Simulation summary

formula	space group	system	method	remark	result	expt.
tetragonal HgGe2S4	I4/m	-	r2SCAN+rVV10	-	energy above the convex hull 79 meV per atom; cohesive energy per atom 3.29 eV atom⁻¹; density 4.20 g/cm3; energy of formation including the spin-orbit interaction -0.250 eV atom⁻¹	-
ScNbC2	P63/mmc	-	r2SCAN meta-GGA	-	abs. cross section per particle volume (small sphere in water, 400–700 nm) 20 μm²/μm³; abs. cross section per particle volume (small sphere in water, 700–1350 nm) 5.1 μm²/μm³	-
Y2CoAuAl4	Amm2	-	r2SCAN meta-GGA	-	L* 78; CIELAB a* 3; b* (CIELAB color) 2; CIELAB chroma C* 3	-
phase Pi (Al3Si2O7(OH)3)	-	-	r2SCAN meta-GGA	-	average Bader volume of Al 3.2 Å³; average Bader volume of H 1.3 Å³; average Bader volume of Si 2.8 Å³; average Bader volume of O 13.5 Å³	-
TiFe6Si5	Immm	-	r2SCAN meta-GGA	-	L* 75; CIELAB a* 0.00; b* (CIELAB color) -2; CIELAB chroma C* 2	-
monoclinic Ba2BiV3O11	P2_1/c	-	r2SCAN meta-GGA	-	46 component of the elastic stiffness tensor in Voigt notation -4.6 GPa	-
monoclinic In3AsSe3	Cm	-	r2SCAN+rVV10	-	frequency of the highest phonon mode 253 cm-1; highest LO phonon frequency at Γ 253 cm-1; mean phonon frequency 136 cm-1; Debye temperature from the mean phonon frequency 261 K; largest gap in the phonon spectrum 23 cm-1; E_ZPE 25.3 meV per atom	-
tetragonal ZrIn2Ga	I4/mmm	P = 0.5 GPa	PET-MAD-S 1.6 (machine-learned potential)	-	lowest optical phonon frequency at Γ (imaginary shown as negative) 87.37 cm-1	-
tetragonal La-1111	-	-	r2SCAN meta-GGA	-	incompressibility 82 GPa	bulk modulus = 100 GPa (powder)
orthorhombic Y2Cu5Ga5	Pmmm	-	r2SCAN meta-GGA	-	abs. cross section per particle volume (small sphere in water, 400–700 nm) 15 μm²/μm³; abs. cross section per particle volume (small sphere in water, 700–1350 nm) 5.4 μm²/μm³	-
Rb2UNp2Te6	C2/m	-	HSE06 hybrid DFT	-	calculated bandgap 1.24 eV	-
tetragonal LaGdO2I2	P4mm	-	r2SCAN+rVV10	-	conduction-band effective mass 44.00 m0	-
monoclinic SrAu2In5	C2/m	-	HSE06 hybrid DFT	-	lowest optical phonon frequency at Γ (imaginary shown as negative) 34.21 cm-1	-
tetragonal La3Ga4Cl	I4/mcm	-	r2SCAN meta-GGA	-	interband contribution to ε_2 at 3 eV 13; interband contribution to ε_2 at 5 eV 8.4	-
SrPt3Ga4	P4/mmm	-	PET-OMAD-S (machine-learned potential)	-	lowest optical phonon frequency at Γ (imaginary shown as negative) 54.47 cm-1	-
Fm-3m SnTe(110)/R-3 CaSnO3(10-14) heterojunction	-	-	r2SCAN+rVV10 with HSE06 band edges	-	VBM of SnTe relative to CaSnO3 3.51 eV; CBM of SnTe relative to CaSnO3 -1.04 eV	-
triclinic CsPb2MnBr8	P-1	-	r2SCAN+U+rVV10	-	net spin moment 0.33 Bohr magnetons per atom	-
monoclinic CaMg11Al	C2/m	-	r2SCAN meta-GGA	-	formation energy per atom -0.03 eV atom⁻¹	-
rhombohedral MgPd3In3	R-3m	-	r2SCAN meta-GGA	metallic, and in good metals electrons carry most of the heat	Pugh ratio (K/G) 2.92; longitudinal wave velocity 4.24 km s⁻¹; transverse wave speed c_T 2.06 km s⁻¹; Debye velocity 2.31 km s⁻¹; θ_D 258 K; κ_ph,min 0.65 W m-1 K-1	-
orthorhombic C12H16F6O6	P2_12_12	-	r2SCAN+rVV10	-	calculated bandgap 5.76 eV	-
Rh2AuZn3	P4/mmm	-	r2SCAN meta-GGA	-	average Bader volume of Rh 16.4 Å³; average Bader volume of Au 19.1 Å³; average Bader volume of Zn 10.7 Å³	-
tetragonal Nb5Cu	P4/mmm	-	r2SCAN meta-GGA	-	hyperbolic window width 0.00 eV; mean imaginary dielectric constant ε₂ due to interband transitions at wavelengths of 800 to 2500 nm 58	-
hexagonal Sr2Mg6Au3	P-62m	-	r2SCAN meta-GGA	-	bare intraband plasma frequency ħω_p 4.62 eV; minimum unscreened plasma energy over polarizations 4.15 eV; position of the lowest plasmon resonance 9.68 eV; negative of the ratio of the real to the imaginary part of the permittivity at 633 nm 2.0; opaque-surface solar absorptance α_sol 20 %; light transmittance τ_v of a 10 nm layer 41 %	-
orthorhombic Rb2SrCdBi2	Pmc2_1	-	r2SCAN+rVV10	-	V/N 36.7 Å3/atom	-
monoclinic KLaSiS4	P2_1/m	sulfur vacancy defect, Wyckoff 4f, x = 0.5, y = 0.0, z = 0.23	r2SCAN+rVV10 with HSE06 band edges	further charges may be stable; The perfect crystal gains by a distortion that a defect or a carrier set off in another calculation, so it is probably unstable at 0 K, and these numbers are for the undistorted form	ZPL energy for hole capture by the +1 charge state 1.83 eV; classical barrier for nonradiative hole capture in charge state +1 0.01 eV	-
Y5Pt6	Cmmm	-	r2SCAN meta-GGA	-	Drude plasma frequency 3.52 eV; rms electron group velocity at E_F 4.28 ×10⁵ m/s; ρ_0λ product 18.7 ×10⁻¹⁶ Ω m²; minimum unscreened plasma frequency 2.84 eV; maximum plasma energy ħω_p 4.03 eV; product of bulk resistivity and mean free path (ρ_0λ) along the optimal axis 15.1 ×10⁻¹⁶ Ω m²	-
orthorhombic Rb5(HF2)F4·2H2O	Pccn	-	r2SCAN meta-GGA	-	Rb 4p electron count per atom (filled states) 6.0; DOS-weighted average of E − E_VBM over occupied Rb 4p states -7.58 eV; O 2p electron count per atom (filled states) 5.1; DOS-weighted average of E − E_VBM over occupied O 2p states -2.03 eV; H 1s electron count per atom (filled states) 0.3; DOS-weighted average of E − E_VBM over occupied H 1s states -5.52 eV	-
triclinic Ga7AlO12	P-1	magnesium atom occupying an aluminum lattice site	r2SCAN with HSE06 band edges	further charges may be stable	E(−/0) - E_VBM 1.25 eV; E_CBM - E(−/0) 3.13 eV	-
orthorhombic SrMg4Pt	Pmma	-	r2SCAN meta-GGA	-	bare intraband plasma frequency ħω_p 4.39 eV; minimum unscreened plasma energy over polarizations 3.49 eV; position of the lowest plasmon resonance 9.32 eV; negative of the ratio of the real to the imaginary part of the permittivity at 633 nm 0.85; opaque-surface solar absorptance α_sol 28 %; light transmittance τ_v of a 10 nm layer 34 %	-
rhombohedral sodium azide	-	-	rSCAN	-	calculated bandgap 4.41 eV	-
tetragonal Ti2VGe	P4/mmm	-	r2SCAN meta-GGA	-	V/N 15.5 Å3/atom	-
La3Pd4	R-3	(14-50) surface, ending in Pd over La	r2SCAN meta-GGA	-	electron work function 3.01 eV	-